formula; space group; system; functional; result; experimental value
tetragonal Cu7Ag2; #139; -; DFT (LDA); energy of formation 0.05 eV per atom; -
MgTe6O13; R-3; at 300 K; DFT-r2SCAN; "frequency below which heat is carried (50%) 33 cm-1; frequency below which heat is carried (90%) 117 cm-1"; -
CrSb2; Pnnm; -; DFT-r2SCAN; volume 23.5 Å³ per atom; volume = 22.59 Å³/atom (diffraction)
tetragonal BaSr2RhIn; #123; -; DFT-r2SCAN; "field gradient Vzz (Sr) -9.72 ×10²¹ V/m²; field gradient's asymmetry (Sr) 0.09; quadrupole coupling size (Sr) 71.7 MHz; highest NQR line (Sr) 11.9 MHz; field gradient Vzz (Rh) -13.9 ×10²¹ V/m²"; -